| Compound | Space group | System | Method | Remark | Result | observed |
|---|---|---|---|---|---|---|
| Pd3GeAs | Pmc2_1, no. 26 | - | DFT (r2SCAN) | - | resistivity times mean free path along worst axis 28.6 ×10⁻¹⁶ Ω m² | - |
| Hf4Co5Zn | P4/mmm, no. 123 | - | DFT (r2SCAN) | - | mean Bader charge (Hf) 1.39 e; mean Bader charge (Co) -1.11 e; mean Bader charge (Zn) -0.03 e | - |
| NiRhCuSb | F-43m, no. 216 | - | DFT (r2SCAN) | - | states at Fermi level with spin-orbit coupling 0.60 per eV per atom | - |
| Ba4Bi2O | I4mm, no. 107 | negative charge carriers (e⁻) | HSE06 + SOC | - | highest power factor over relaxation time (with a coefficient of at least 100 microvolt per K, 300 K) 2.2 ×10¹⁰ W/(m K² s); highest power factor over relaxation time (with a coefficient of at least 100 microvolt per K, 600 K) 6.1 ×10¹⁰ W/(m K² s) | - |
| Th2Pt4BeSi3 | P-4m2 | - | DFT (r2SCAN) | - | colour CIELAB (L*) 72; colour CIELAB (a*) 1; colour CIELAB (b*) 0.00; colour CIELAB (C*) 1 | - |
| LiNbO3-type FeScO3 | R3c | (10-14) surface | r²SCAN+U | - | surface energy 1.51 J/m2 | - |
| SrLuCuSe3(130) | Cmcm, no. 63 | Cu termination above SrSe, from the bulk band edges | hybrid DFT (HSE06) | - | surface ionization energy 4.59 eV | - |
| Ba2In15Bi2 | R-3m, no. 166 | - | DFT (r2SCAN) | - | unscreened plasma energy of free electrons 4.38 eV; least unscreened plasma energy over polarisations 4.15 eV; lowest plasmon 10.75 eV; plasmonic quality −ε1/ε2 at 633 nm 0.95; sunlight absorbed by an opaque piece 21 %; daylight through a 10 nm film 15 % | - |
| Pm-3m BaMoO3(100) on C2/m Gd3BiO3(100) | - | - | r²SCAN+rVV10 | this method failed a lab check: work of separation | work of separation 1.52 J/m² | - |
| Sc3Hf2NbN6 | C2/m | - | DFT (r2SCAN) | - | field gradient Vzz (Hf) -2.26 ×10²¹ V/m²; field gradient's asymmetry (Hf) 0.11; quadrupole coupling size (Hf) 184 MHz; highest NQR line (Hf) 39.5 MHz; field gradient Vzz (Nb) 0.83 ×10²¹ V/m²; field gradient's asymmetry (Nb) 0.61 | - |
| Mg3Ga4 | Immm | - | DFT (r2SCAN) | - | reflectance (450 nm) 85 %; reflectance (550 nm) 83 %; reflectance (633 nm) 79 %; reflectance (650 nm) 79 % | - |
| D019 Fe3Sn | P6_3/mmc, no. 194 | uniaxial strain ∥ [1-100]: -0.5% | hybrid DFT (HSE06) | - | magnetic moment 2.16 μB/atom | Fe3Sn (P63/mmc): net moment = 1.7 μB/atom (at 2 K, by SQUID magnetometry, on a single crystal) |
| film of ErSi on Si (100), with segregated Mg | - | - | DFT (r2SCAN) | - | interface energy 0.92 J/m² | - |
| RbBiCu2Cl6 | R-3, no. 148 | - | r²SCAN+rVV10 shifted to the HSE06 gap | - | onset of direct absorption at 1 per μm 3.57 eV; calculated onset above band gap 0.06 eV; onset of direct absorption at 10 per μm 3.87 eV; direct absorption at 589 nm 0.00 per μm; efficiency of an ideal solar cell 0.5 μm thick by direct absorption 1.0 % | - |
| K3NbSe4 | Pnma, no. 62 | Mo-on-Nb substitution (Mo_{Nb}) | hybrid DFT (HSE06) | - | transition level above valence band (+1/0) 1.23 eV; transition level below conduction band (+1/0) 1.43 eV; transition level above valence band (0/-1) 2.06 eV; transition level below conduction band (0/-1) 0.59 eV | - |
| Yb2Pb | P6_3/mmc, no. 194 | - | DFT (r2SCAN) | - | nearest neighbours (Yb–Pb) 3.11 Å; nearest neighbours (Yb–Yb) 3.47 Å | - |
| Cu2O(SO4) | Pnnm, no. 58 | - | hybrid DFT (HSE06) | - | calculated least direct gap 2.88 eV | - |
| V2PdPt | Cmmm, no. 65 | - | DFT (r2SCAN) | The state that began with all its spins parallel has lost its moments, and lies 57 meV per spin above this order in r2SCAN, which is far less than parallel spins do in the model. So its spins don't follow the model, and none of these values can be relied on | mean spins with what they induce (V) 1.29 μB | - |
| WPt2 | Immm | at 12 GPa | LAK | - | density of states within about 0.2 eV of the Fermi level 0.513 states/eV per atom; mean Fermi velocity 6.043 10⁵ m/s | - |
| C12H12BrNO5 | P2_1, no. 4 | - | r²SCAN+rVV10 shifted to the HSE06 gap | - | onset of direct absorption at 1 per μm 3.22 eV; calculated onset above band gap 0.01 eV; onset of direct absorption at 10 per μm 3.22 eV; direct absorption at 589 nm 0.00 per μm; efficiency of an ideal solar cell 0.5 μm thick by direct absorption 2.3 % | - |
| Ge(PO4)F | Pnma, no. 62 | - | DFT (r2SCAN) | - | energy above hull 0.0 meV/atom; cohesive energy 5.01 eV/atom; density 4.04 g/cm³ | - |
| CdZn4Te4Se | Imm2 | In on Cd's site, in the growth that favours it most | r²SCAN+rVV10 with HSE06 band edges | - | formation energy with Fermi level at valence band top (charge +1) -0.68 eV; formation energy with Fermi level at valence band top (charge -1) 2.86 eV | - |
| Hf6C | P-31m | - | DFT (r2SCAN) | - | volume 20.2 Å³/atom | - |
| Ce2BiI2 | R-3m, no. 166 | - | r²SCAN+rVV10 | - | volume 39.2 Å³/atom | - |